Experimentally, C7H6ClNO4S (P-1) has a = 6.975, b = 8.231, c = 8.789 Å (298 K, on the paper's own axes).
Task: estimate the rVV10 result for C7H6ClNO4S [P-1, No. 2] (-1% [001] uniaxial strain) (remark: doubtful: the cell may not be fully relaxed).
Answer: unit cell dimension a 6.971 angstrom, lattice constant b 8.117 angstrom, crystal density 1.819 g/cm3 and average Poisson strain 0.278 %

Q: What does r²SCAN+U+rVV10 give for C14H18N2Ni2O14 [P-1, No. 2]?
A: The C45 is 7.3 GPa, the C46 is -5.6 GPa and the C56 is -20.5 GPa.

Q: What does r²SCAN give for Ti2VTe4 [Cm, No. 8]?
A: The log-log slope of magnetic moment versus volume is 0.79 and the K is 50.2 GPa.

Q: What does r²SCAN give for SrRh6B4 [P6/mmm, No. 191]?
A: The NN Rh–B separation is 2.14 angstrom and the NN Sr–Rh separation is 3.16 angstrom.

Q: What does r²SCAN+rVV10 give for a WSSe/tungsten diselenide van der Waals heterostructure?
A: The binding energy Eb is 17.70 meV/Å², the van der Waals gap is 3.548 angstrom and the interfacial dipole shift is -0.007 eV.

Task: estimate the dielectric-dependent PBE0 result for the interface between Si0.7La0.3O1.35N0.34 and 4H-SiC (remark: a learned potential made the glass).
Answer: computed insulator band gap 5.98 eV

Q: What does r²SCAN+U+rVV10 give for ordered TiI1.5Cl0.5 [Pmn21, No. 31]?
A: The ΘCW is -80 K.

Q: What does HSE06 give for a configurationally random alloy of Sc0.5In1.5O3 [Ia-3, No. 206]?
A: The computed energy band gap is 3.5 eV.

Q: What does r²SCAN give for Y2NiPt4Al3 [P-4m2, No. 115] (remark: metallic, and in good metals electrons carry most of the heat)?
A: The bulk/shear modulus ratio is 3.59, the longitudinal wave velocity is 4.39 km/s, the transverse wave speed cT is 1.98 km/s, the average elastic wave velocity vm is 2.23 km/s, the θD is 255 K and the κ_min is 0.68 W/m·K.

Q: What does r²SCAN give for the point defect V_O[0] in topaz (Al2SiO4F2) (4c site (0.03, 0.25, 0.3), under O-rich conditions)?
A: The unrelaxed formation energy E_f is 7.20 eV and the change in total magnetization is 0.0 Bohr magnetons.

Q: What does r²SCAN give for FrCm(SeO4)2 [P-3, No. 147]?
A: The electric field gradient (EFG) Vzz at francium nuclei is 13.9 ×10²¹ V/m², the asymmetry parameter η of the Fr EFG tensor is 0.00, the electric field gradient (EFG) Vzz at selenium nuclei is -6.01 ×10²¹ V/m² and the asymmetry parameter η of the Se EFG tensor is 0.00.

Task: estimate the HSE06 result for K2Pb2US6 [C2/m, No. 12].
Answer: computed smallest valence-to-conduction band separation at the same k-point 2.03 eV, computed energy gap including spin-orbit interaction 1.74 eV and computed min. direct gap (incl. SOC) 1.77 eV